- K3TeCl (Pnma, no. 62): r2SCAN+rVV10 net magnetization 0.00 μB per atom
- Ca4GaSn3 (Pmm2, no. 25): r2SCAN E_f -0.72 eV/atom
- WFeRhIr (I-4m2, no. 119): r2SCAN imaginary part of the dielectric constant due to interband transitions at 3 eV 29, imaginary part of the dielectric constant due to interband transitions at 5 eV 10
- CaCoRhAs2 (I-4m2, no. 119): r2SCAN DOS at EF 0.36 per eV per atom
- Nb2PtGa (P4/mmm, no. 123): r2SCAN absorption cross section per particle volume (C_abs/V) for a small sphere immersed in water, 400 to 700 nm 16 μm²/μm³, absorption cross section per particle volume (C_abs/V) for a small sphere immersed in water, 700 to 1350 nm 3.8 μm²/μm³
- C10H6CaN4O4 (I4_1/amd, no. 141), n-type conduction: r2SCAN with spin–orbit coupling thermopower S with 1e+18 carriers/cm³ at 900 K -788 uV/K, thermopower S with 1e+19 carriers/cm³ at 900 K -590 uV/K, thermopower S with 1e+20 carriers/cm³ at 900 K -391 uV/K, thermopower S with 1e+21 carriers/cm³ at 900 K -193 uV/K
- Y3GeN2 (P6_3/mmc, no. 194): r2SCAN L* (CIELAB colour) 76, CIELAB a* -2, CIELAB b* (+ yellow, − blue) 17, C*ab 17
- Ca2FeO3Cl (P4/nmm): r2SCAN+U cell volume per atom 14.4 Å^3/atom [measured: volume 14.44 Å³/atom (diffraction)]